Simulation summary

rocksalt cesium fluoride, pressure: 1 GPa by PBE -> stiffness matrix element C44 7.54 GPa, Voigt-Reuss-Hill Poisson ratio ν$_{VRH}$ 0.324, longitudinal sound speed in the polycrystalline material 2.936 km s⁻¹, transverse sound velocity v$_t$ of the polycrystalline aggregate 1.500 km s⁻¹, Debye characteristic temperature from elastic data 166.1 K; vs lab value: CsF (Fm-3m) at ambient pressure: Debye temperature 245 K; CsF (NaCl structure, Fm-3m) at ambient pressure: C44 7.03 GPa, Poisson's ratio 0.323 (polycrystal, 298 K, Voigt-Reuss-Hill average of single-crystal constants, from single-crystal elastic constants)
Zr$_2$HfN$_3$ (P$\bar{3}$m1) by PET-OMat-S (machine-learned potential) -> stiffness matrix element C44 162.0 GPa, Voigt-Reuss-Hill Poisson ratio ν$_{VRH}$ 0.268, longitudinal sound speed in the polycrystalline material 6.685 km s⁻¹, transverse sound velocity v$_t$ of the polycrystalline aggregate 3.762 km s⁻¹, Debye characteristic temperature from elastic data 544.6 K
γ-TiAl (P4/mmm) by MACE-MPA-0 (machine-learned potential) -> stiffness matrix element C44 117.4 GPa, Voigt-Reuss-Hill Poisson ratio ν$_{VRH}$ 0.261, longitudinal sound speed in the polycrystalline material 7.557 km s⁻¹, transverse sound velocity v$_t$ of the polycrystalline aggregate 4.295 km s⁻¹, Debye characteristic temperature from elastic data 562.4 K; vs lab value: TiAl (γ, P4/mmm): Poisson's ratio 0.238
Mo$_3$VN$_4$ (P$\bar{6}$m2) by PET-OMAD-S (machine-learned potential) -> stiffness matrix element C44 141.7 GPa, Voigt-Reuss-Hill Poisson ratio ν$_{VRH}$ 0.293, longitudinal sound speed in the polycrystalline material 7.938 km s⁻¹, transverse sound velocity v$_t$ of the polycrystalline aggregate 4.295 km s⁻¹, Debye characteristic temperature from elastic data 673.7 K
GaYN$_2$ (P$\bar{4}$m2) by PET-OMat-S+D3(BJ) (machine-learned potential) -> stiffness matrix element C44 20.87 GPa, Voigt-Reuss-Hill Poisson ratio ν$_{VRH}$ 0.382, longitudinal sound speed in the polycrystalline material 5.759 km s⁻¹, transverse sound velocity v$_t$ of the polycrystalline aggregate 2.513 km s⁻¹, Debye characteristic temperature from elastic data 345.6 K
Ni$_2$CaGe$_2$ (I4/mmm) by PET-OMAD-S (machine-learned potential) -> stiffness matrix element C44 45.33 GPa, Voigt-Reuss-Hill Poisson ratio ν$_{VRH}$ 0.323, longitudinal sound speed in the polycrystalline material 4.787 km s⁻¹, transverse sound velocity v$_t$ of the polycrystalline aggregate 2.448 km s⁻¹, Debye characteristic temperature from elastic data 323.6 K
L12 PbPd$_3$ by LDA -> stiffness matrix element C44 72.80 GPa, Voigt-Reuss-Hill Poisson ratio ν$_{VRH}$ 0.351, longitudinal sound speed in the polycrystalline material 4.320 km s⁻¹, transverse sound velocity v$_t$ of the polycrystalline aggregate 2.070 km s⁻¹, Debye characteristic temperature from elastic data 275.1 K
CaCuN (P63/mmc) by PET-MAD-S 1.6 (machine-learned potential) -> stiffness matrix element C44 53.94 GPa, Voigt-Reuss-Hill Poisson ratio ν$_{VRH}$ 0.302, longitudinal sound speed in the polycrystalline material 6.076 km s⁻¹, transverse sound velocity v$_t$ of the polycrystalline aggregate 3.235 km s⁻¹, Debye characteristic temperature from elastic data 453.2 K
GaP (gallium phosphide), pressure: 2 GPa by PBEsol -> stiffness matrix element C44 69.82 GPa, Voigt-Reuss-Hill Poisson ratio ν$_{VRH}$ 0.258, longitudinal sound speed in the polycrystalline material 6.259 km s⁻¹, transverse sound velocity v$_t$ of the polycrystalline aggregate 3.576 km s⁻¹, Debye characteristic temperature from elastic data 438.5 K; vs lab value: GaP (F-43m) at ambient pressure: Poisson's ratio 0.31 (single crystal), longitudinal speed of sound 6.32 km/s (298 K), transverse speed of sound 3.75 km/s; GaP (sphalerite, F-43m) at ambient pressure: Debye temperature 446 K; GaP (zincblende, F-43m): C44 70.47 GPa (single crystal, 300 K, n-type, 1-8e16 cm-3)
Pt$_3$Mn (Pm$\bar{3}$m), using the MnNi$_3$ cell parameters by PBE -> stiffness matrix element C44 359.6 GPa, maximum atom-resolved spin moment 3.156 μB, unscreened plasma energy averaged over polarisation directions 7.780 eV, ⟨ρλ⟩ (orientational average) 5.547 10⁻¹⁶ Ω m², Voigt-Reuss-Hill Poisson ratio ν$_{VRH}$ 0.352, longitudinal sound speed in the polycrystalline material 6.958 km s⁻¹; vs lab value: unstrained Pt3Mn (Cu3Au type, Pm-3m): ordered moment 3.6 μB (for Mn, 77 K, neutron diffraction and magnetization)
NaN$_3$ (sodium azide) (R$\bar{3}$m) by PBEsol -> stiffness matrix element C44 -0.52 GPa
NbP (niobium phosphide) (I4$_1$md) by PET-OMAD-S (machine-learned potential) -> stiffness matrix element C44 91.17 GPa, Voigt-Reuss-Hill Poisson ratio ν$_{VRH}$ 0.276, longitudinal sound speed in the polycrystalline material 6.752 km s⁻¹, transverse sound velocity v$_t$ of the polycrystalline aggregate 3.757 km s⁻¹, Debye characteristic temperature from elastic data 498.8 K; vs lab value: C44 109 GPa (tetragonal non-centrosymmetric, single crystal, 77 K, ultrasound pulse-echo)
Al$_2$Os (I4/mmm) by PET-OMAD-S (machine-learned potential) -> stiffness matrix element C44 167.1 GPa, Voigt-Reuss-Hill Poisson ratio ν$_{VRH}$ 0.237, longitudinal sound speed in the polycrystalline material 5.926 km s⁻¹, transverse sound velocity v$_t$ of the polycrystalline aggregate 3.481 km s⁻¹, Debye characteristic temperature from elastic data 479.1 K
Mo (molybdenum), pressure: 2.5 GPa by PBEsol -> stiffness matrix element C44 109.2 GPa, Voigt-Reuss-Hill Poisson ratio ν$_{VRH}$ 0.308, longitudinal sound speed in the polycrystalline material 6.641 km s⁻¹, transverse sound velocity v$_t$ of the polycrystalline aggregate 3.497 km s⁻¹, Debye characteristic temperature from elastic data 470.4 K; vs lab value: Mo (Im-3m) at ambient pressure: C44 109.2 GPa (single crystal, 273 K), Poisson's ratio 0.32, longitudinal speed of sound 6.25 km/s (polycrystal, 295 K), transverse speed of sound 3.35 km/s (polycrystal, 295 K), Debye temperature 460 K (calorimetric, low-temperature specific heat)
V$_2$CO (R$\bar{3}$m) by PET-OMat-S (machine-learned potential) -> stiffness matrix element C44 95.08 GPa
Pt (platinum), pressure: 5 GPa by PBEsol -> stiffness matrix element C44 89.50 GPa, Voigt-Reuss-Hill Poisson ratio ν$_{VRH}$ 0.391, longitudinal sound speed in the polycrystalline material 4.355 km s⁻¹, transverse sound velocity v$_t$ of the polycrystalline aggregate 1.842 km s⁻¹, Debye characteristic temperature from elastic data 252.7 K; vs lab value: Pt (Fm-3m) at ambient pressure: C44 73.4 GPa (single crystal, 300 K, inelastic X-ray scattering), Poisson's ratio 0.39, longitudinal speed of sound 3988 m/s (polycrystal, 293 K), transverse speed of sound 1.76 km/s (polycrystal); Pt (fcc, Fm-3m) at ambient pressure: Debye temperature 225 K (298 K)
SnNi$_2$Ag (Fm$\bar{3}$m) by vdW-DF-cx -> stiffness matrix element C44 86.56 GPa, Voigt-Reuss-Hill Poisson ratio ν$_{VRH}$ 0.388
CuIr (P-6m2) by PET-OMAD-S (machine-learned potential) -> stiffness matrix element C44 67.78 GPa, Voigt-Reuss-Hill Poisson ratio ν$_{VRH}$ 0.329, longitudinal sound speed in the polycrystalline material 4.810 km s⁻¹, transverse sound velocity v$_t$ of the polycrystalline aggregate 2.429 km s⁻¹, Debye characteristic temperature from elastic data 345.1 K
Al$_5$VTaTi (P4/mmm) by PET-OMAD-S (machine-learned potential) -> stiffness matrix element C44 95.84 GPa, Voigt-Reuss-Hill Poisson ratio ν$_{VRH}$ 0.247
WV$_2$CN$_2$ (P3m1) by PET-MAD-S 1.6 (machine-learned potential) -> stiffness matrix element C44 219.7 GPa, Voigt-Reuss-Hill Poisson ratio ν$_{VRH}$ 0.193, longitudinal sound speed in the polycrystalline material 7.944 km s⁻¹, transverse sound velocity v$_t$ of the polycrystalline aggregate 4.898 km s⁻¹, Debye characteristic temperature from elastic data 766.1 K
Hf3Ta2Nb2N7 (R3m) by PET-OMAD-S (machine-learned potential) -> stiffness matrix element C44 206.7 GPa, Voigt-Reuss-Hill Poisson ratio ν$_{VRH}$ 0.283, longitudinal sound speed in the polycrystalline material 5.986 km s⁻¹, transverse sound velocity v$_t$ of the polycrystalline aggregate 3.293 km s⁻¹, Debye characteristic temperature from elastic data 493.7 K
TlBiS$_2$ (thallium bismuth sulfide) (R$\bar{3}$m), pressure: 4 GPa by PET-OMAD-S (machine-learned potential) -> stiffness matrix element C44 45.77 GPa, Voigt-Reuss-Hill Poisson ratio ν$_{VRH}$ 0.319, longitudinal sound speed in the polycrystalline material 3.443 km s⁻¹, transverse sound velocity v$_t$ of the polycrystalline aggregate 1.775 km s⁻¹, Debye characteristic temperature from elastic data 204.9 K
GaInO$_3$ (R3c) by MACE-MPA-0+D3(BJ) (machine-learned potential) -> stiffness matrix element C44 68.57 GPa, Voigt-Reuss-Hill Poisson ratio ν$_{VRH}$ 0.309, longitudinal sound speed in the polycrystalline material 6.270 km s⁻¹, transverse sound velocity v$_t$ of the polycrystalline aggregate 3.296 km s⁻¹, Debye characteristic temperature from elastic data 490.2 K
RuZr$_2$Si (P6$_3$/mmc) by PET-MAD-S 1.6 (machine-learned potential) -> stiffness matrix element C44 75.43 GPa, Voigt-Reuss-Hill Poisson ratio ν$_{VRH}$ 0.392